Simulation summary

Q: What does DFT-r2SCAN give for the lithium rhodium hafnium oxide Li4RhHfO6 (C2, No. 5)?
A: The calculated electronic band gap is 0.3 eV.

Q: What does DFT-r2SCAN give for Li<sub>3</sub>Mg<sub>4</sub>Al<sub>3</sub> (P6<sub>3</sub>/mmc, hexagonal)?
A: The formation energy per atom is -0.1 eV atom⁻¹.

Q: What does DFT-r2SCAN give for Pt5Ge2Si3 (P2/m) (at 4.5 GPa)?
A: The DOS near E<sub>F</sub> (about ±0.2 eV) is 0.344 states/eV per atom.

Task: estimate the r2SCAN0 result for ScAlO<sub>3</sub> perovskite.
Answer: calculated lowest direct bandgap 7.97 eV, crystallographic density D<sub>x</sub> 4.37 g/cm³ and signed distance to the hull of all other phases (positive above) 15 meV per atom
Experimentally, it has a density of 4.28 g/cm³ (perovskite).

Task: estimate the r2SCAN+rVV10 result for C<sub>11</sub>H<sub>11</sub>ClN<sub>4</sub>O<sub>2</sub> (Cc, monoclinic).
Answer: formation energy relative to the convex hull 218 meV per atom, cohesive energy per atom 4.94 eV atom⁻¹ and crystallographic density D<sub>x</sub> 1.60 g/cm³

Task: estimate the r2SCAN+U result for CsNiNbO2F4 (C2).
Answer: oxygen 2p occupation number per atom 4.8, occupied O 2p band center relative to the valence band maximum -2.05 eV, fluorine 2p occupation number per atom 5.7 and occupied F 2p band center relative to the valence band maximum -3.41 eV

Task: estimate the PET-OMat-S (machine-learned potential) result for NaRhSe<sub>2</sub> (R3m, rhombohedral) (remark: without LO-TO splitting).
Answer: highest Γ-point phonon frequency 225 cm⁻¹

Q: What does DFT-r2SCAN give for Cu<sub>2</sub>Au<sub>6</sub>Ga (P4<sub>2</sub>/mnm, tetragonal)?
A: The ρλ along the worst axis is 13.1 ×10⁻¹⁶ Ω m².

Q: What does DFT-r2SCAN give for BaRh<sub>4</sub>Si<sub>4</sub> (I4/m, tetragonal)?
A: The Ba 5d projected DOS at the Fermi level (states/eV per Ba atom) is 0.34, the Rh 4d projected DOS at the Fermi level (states/eV per Rh atom) is 0.43 and the Si 3p projected DOS at the Fermi level (states/eV per Si atom) is 0.21.

Task: estimate the SevenNet-0 (machine-learned potential) result for BIBO (BiB<sub>3</sub>O<sub>6</sub>) (remark: doubtful: it relaxed to a cell whose proportions differ from the given one's by over 8%).
Answer: average volume per atom 12 Å³/atom
Measurements on it find a volume of 11.13 Å³/atom (diffraction).

Q: What does DFT-r2SCAN give for tetragonal MoIrRu3Ni3 (P-4m2, No. 115) (lattice parameters set to MoIrCo3Ni3 values)?
A: The DOS near E<sub>F</sub> (about ±0.2 eV) is 1.002 states/eV per atom.

Task: estimate the PET-OMat-S (machine-learned potential) result for RuCu<sub>4</sub>Ag<sub>4</sub> (I4/mmm, tetragonal).
Answer: average volume per atom 15 Å³/atom

Task: estimate the r2SCAN+U result for Tl<sub>2</sub>AgNpBr<sub>8</sub> (P2/m, monoclinic).
Answer: thallium 6s occupation number per atom 1.9, mean energy of the filled thallium 6s states measured from the Fermi level -3.71 eV, thallium 6p occupation number per atom 0.9, silver 4d occupation number per atom 9.7, mean energy of the filled silver 4d states measured from the Fermi level -2.90 eV and neptunium 6d occupation number per atom 2.2

Q: What does DFT-r2SCAN give for the point defect v<sub>V</sub><sup>0</sup> in VAs (Cmcm, orthorhombic) (vanadium chemical potential at its upper limit)?
A: The formation energy of the unrelaxed defect is 2.40 eV and the change in total magnetization is 2.1 μ_B.

Q: What does DFT-r2SCAN give for Ba<sub>3</sub>RhSe<sub>5</sub> (P2<sub>1</sub>/c, monoclinic)?
A: The average volume per atom is 31 Å³/atom.

Q: What does r2SCAN+rVV10 give for La<sub>3</sub>SbN (P6<sub>3</sub>/mmc, hexagonal)?
A: The mean Bader charge on lanthanum atoms is 1.21 e, the mean Bader charge on antimony atoms is -1.89 e and the mean Bader charge on nitrogen atoms is -1.75 e.

Task: estimate the DFT-r2SCAN result for Mn2RhSi (I-4m2).
Answer: ε<sub>2</sub>^inter(0.5 eV) 40, ε<sub>2</sub>^inter(0.75 eV) 39, ε<sub>2</sub>^inter(1 eV) 27, ε<sub>2</sub>^inter(1.25 eV) 25, ε<sub>2</sub>^inter(1.5 eV) 31 and ε<sub>2</sub>^inter(2 eV) 25

Task: estimate the DFT-r2SCAN result for Sc<sub>6</sub>PS<sub>4</sub> (Cmcm, orthorhombic).
Answer: real permittivity ε′ at 633 nm -5.2 and optical dielectric constant (imaginary part, 633 nm) 10

Q: What does DFT-r2SCAN give for the (11-20) surface of CrIr (P-6m2) (6.6 Å film) (remark: doubtful: the cells may be in different spin or electronic states, so their differences needn't come from the stated change)?
A: The surface formation energy is 3.2 J m-2.

Q: What does rVV10 give for PtNiTe4 (P2/m) (remark: without LO-TO splitting)?
A: The highest Γ-point phonon frequency is 194 cm⁻¹.

Q: What does DFT-r2SCAN give for the 193Ir Mössbauer parameters of Hf<sub>2</sub>TiNiIr<sub>2</sub>Al<sub>3</sub> (Amm2, orthorhombic)?
A: The Ir isomer shift δ (vs. Ir metal) is 1.49 mm/s.

Task: estimate the DFT-PBEsol result for La3Cu3Sb4 (I-43d) (-1.5% biaxial strain in the (110) plane).
Answer: optical transition energy (median) 2.094 eV, ΔE vs. the undeformed cell 5.867 meV per atom and mean in-plane stress σ<sub>∥</sub> (positive = tensile) -2.668 GPa

Task: estimate the DFT-r2SCAN result for CaNb<sub>2</sub>O<sub>3</sub>(PO<sub>4</sub>)<sub>2</sub> (C2/c, monoclinic) (evaluated at temperature T = 300 K).
Answer: intragrain lattice thermal conductivity along a for a grain size of 100 nm 3.0 W/m-K, intragrain lattice thermal conductivity along b for a grain size of 100 nm 1.8 W/m-K and lattice thermal conductivity along the c axis within a single 100 nm grain 2.6 W/m-K

Q: What does DFT-r2SCAN give for Ca3Pt2P4 (C2/m)?
A: The optical reflectivity R at 450 nm is 39 %, the optical reflectivity R at 550 nm is 35 %, the optical reflectivity R at 633 nm is 32 % and the optical reflectivity R at 650 nm is 32 %.